Computed values

With r2SCAN meta-GGA, we obtain for monoclinic NaV2O5 (space group C2/m) a cell volume per atom of 12.8 Å³/atom. Experiment gives NaV2O5 (Pmmn) a volume of 12.25 Å³/atom (295 K, diffraction).